HSE06 gives ScNbP2O12S (Cc) a theoretical least direct gap of 4.15 eV and a theoretical band gap with spin-orbit coupling of 4.14 eV.
HSE06 predicts that HfCu4Te4 (I-42m) has a theoretical least direct gap of 2.24 eV, a theoretical band gap with spin-orbit coupling of 1.87 eV and a theoretical least direct gap with spin-orbit coupling of 2.14 eV.
HSE06 gives C26H30O19 (C2) a theoretical least direct gap of 3.76 eV and a theoretical band gap with spin-orbit coupling of 3.72 eV.
HSE06 gives CoSrAsO6 (P312) a theoretical least direct gap of 2.24 eV.
HSE06 gives ordered Sn0.5Ge0.5Te (Pm) a theoretical least direct gap of 0.25 eV and a theoretical band gap with spin-orbit coupling of 0.12 eV.
r2SCAN+rVV10 predicts that AlICl6 (P21) has a theoretical least direct gap of 2.54 eV and a theoretical band gap with spin-orbit coupling of 2.39 eV.
HSE06 predicts that RbAuSiH6 (P1) has a theoretical least direct gap of 4.94 eV, a theoretical band gap with spin-orbit coupling of 4.73 eV and a theoretical least direct gap with spin-orbit coupling of 4.81 eV.
r2SCAN+U predicts that WCuCsO4 (F-43m) has a theoretical least direct gap of 2.10 eV and a theoretical band gap with spin-orbit coupling of 1.56 eV.
HSE06 predicts that NbCuO3 (C2/m) has a theoretical least direct gap of 2.25 eV. Measurements on NbCuO3 (C2/m) find a smallest direct gap of 2.09 eV (powder, diffuse reflectance).
HSE06 gives Li4AmB2O6 (P42/mnm) a theoretical least direct gap of 0.53 eV.
HSE06 predicts that NaLiHSiB3O8 (P21/c) has a theoretical least direct gap of 7.22 eV and a theoretical band gap with spin-orbit coupling of 7.22 eV.
r2SCAN+rVV10 gives C15H16N2S (P-1) a theoretical least direct gap of 3.39 eV.
HSE06 gives Fe2La2O5S2 (C2/m) a theoretical least direct gap of 2.93 eV.
HSE06 predicts that Fr3KSe2O6 (P-3m1) has a theoretical least direct gap of 5.43 eV, a theoretical band gap with spin-orbit coupling of 5.36 eV and a theoretical least direct gap with spin-orbit coupling of 5.40 eV.
HSE06 predicts that FeNaCsBr4 (P-1) has a theoretical least direct gap of 3.60 eV.
HSE06 predicts that Sn2MnPbCl8 (P-1) has a theoretical least direct gap of 3.84 eV and a theoretical band gap with spin-orbit coupling of 3.26 eV.
HSE06 predicts that triclinic WCuO4 (on the r2SCAN structure) has a theoretical least direct gap of 3.59 eV.
HSE06 predicts that VAgOF4 (P21/c) has a theoretical least direct gap of 3.29 eV and a theoretical band gap with spin-orbit coupling of 3.23 eV.
r2SCAN+U predicts that CrSmO4 (I4122) (remark: 4f levels left out) has a theoretical least direct gap of 0.59 eV.
HSE06 gives Cs2N3Br (P4/mbm) a theoretical least direct gap of 5.27 eV and a theoretical band gap with spin-orbit coupling of 5.27 eV.
HSE06 predicts that K2OHCl (P21/m) has a theoretical least direct gap of 5.49 eV and a theoretical band gap with spin-orbit coupling of 5.49 eV.
HSE06 predicts that NpCu2K2Te4 (C2/m) has a theoretical least direct gap of 0.76 eV.
HSE06 gives C7H9ClO3 (P21) a theoretical least direct gap of 4.42 eV and a theoretical band gap with spin-orbit coupling of 4.40 eV.
HSE06 gives GaSm2SbO7 (Imma) (remark: 4f levels left out) a theoretical least direct gap of 4.17 eV, a theoretical band gap with spin-orbit coupling of 4.17 eV and a theoretical least direct gap with spin-orbit coupling of 4.17 eV.
HSE06 gives CuAg3Cl4 (I-42m) a theoretical least direct gap of 2.09 eV and a theoretical band gap with spin-orbit coupling of 1.92 eV.
HSE06+D3 predicts that cubic BAs has a theoretical least direct gap of 4.15 eV, a theoretical band gap with spin-orbit coupling of 1.72 eV, a density of 5.40 g/cm³ and an energy above competing phases of -17 meV/atom. When it is measured, the smallest direct gap is 4.12 eV (zinc blende, 300 K, spectroscopic ellipsometry), the band gap is 1.8 eV (approximate value) and the density is 5.22 g/cm³.
HSE06 gives Ag2CeS3 (Cmmm) a theoretical least direct gap of 0.69 eV, a theoretical band gap with spin-orbit coupling of 0.59 eV and a theoretical least direct gap with spin-orbit coupling of 0.59 eV.
HSE06 predicts that HoRbS2 (R-3m) (remark: 4f levels left out) has a theoretical least direct gap of 3.97 eV.
HSE06 predicts that Sr2GaTaO6 (I4/m) has a theoretical least direct gap of 5.74 eV, a density of 7.08 g/cm³ and an energy above competing phases of -16 meV/atom.
HSE06 predicts that W2CuLuO8 (P2/c) has a theoretical least direct gap of 2.27 eV, a theoretical band gap with spin-orbit coupling of 2.05 eV and a theoretical least direct gap with spin-orbit coupling of 2.21 eV.
r2SCAN+rVV10 gives KCaLaCl6 (P-31c) a theoretical least direct gap of 5.21 eV.
HSE06 gives HgSi2O4 (R-3m) a theoretical least direct gap of 3.48 eV, a theoretical band gap with spin-orbit coupling of 2.80 eV, a density of 3.34 g/cm³ and an energy above competing phases of 40 meV/atom.